DFT results

[HSE06+D3] N (Immm), at 1.5 GPa: theoretical minimum direct band gap = 9.457 eV; vs measured: N2 (Pa-3): optical gap 8.5 eV (film, 6 K, VUV absorption)
[hybrid DFT (HSE06)] InGaPAs (Pmm2): theoretical minimum direct band gap = 1.130 eV
[HISS] KAlO2 (Pna21): theoretical minimum direct band gap = 6.633 eV
[hybrid DFT (HSE06)] LiRhSe2 (P-3m1), under 16 GPa: theoretical minimum direct band gap = 1.376 eV
[DFT-PBEsol] Al4CO4 (Cmc21), +2.25% uniaxial strain along [001], other dimensions held: theoretical minimum direct band gap = 3.752 eV
[r2SCAN+D3(BJ)] Ca3Sb2S4Te2 (R-3m), biaxially strained by +1.5% in the (0001) plane: theoretical minimum direct band gap = 1.159 eV
[hybrid DFT (HSE06)] tantala (C2/m), biaxially strained by +1% in the (100) plane: theoretical minimum direct band gap = 4.336 eV; vs measured: unstrained Ta2O5 (Amm2): band gap 4.0 eV (powder, diffuse reflectance)
[HSE06+D3(BJ)] tetraarsenic triselenide (Pnma): theoretical minimum direct band gap = 1.772 eV
[hybrid DFT (HSE06)] BaPb3S4 (Cmmm): theoretical minimum direct band gap = 1.433 eV
[r2SCAN+SOC] LuSc3S4F4 (I4mm), under biaxial strain of +2.25% in the (110) plane, other dimensions fixed: theoretical minimum direct band gap = 1.177 eV
[r2SCAN0] Mg2BeHgS4 (R3m): theoretical minimum direct band gap = 3.072 eV
[DFT-PBEsol] In4AlP4Sb (R3m): theoretical minimum direct band gap = 0.170 eV
[hybrid DFT (HSE06)] Ba2SrW2O9 (R-3m), sheared by +3.38% between the [1-100] and [0001] axes: theoretical minimum direct band gap = 4.136 eV
[GW (G₀W₀@PBEsol)] Ga6PAs5 (C2), under uniaxial strain of +3% in the [100] direction: theoretical minimum direct band gap = 1.177 eV
[hybrid DFT (HSE06)] Cd5MgSe3Te3 (P3m1): theoretical minimum direct band gap = 1.139 eV, directionally averaged hole effective mass (harmonic mean) = 0.321 mₑ
[BLYP] CaZrNb2O8 (I-4m2), sheared by +4.5% between the [110] and [001] axes: theoretical minimum direct band gap = 3.343 eV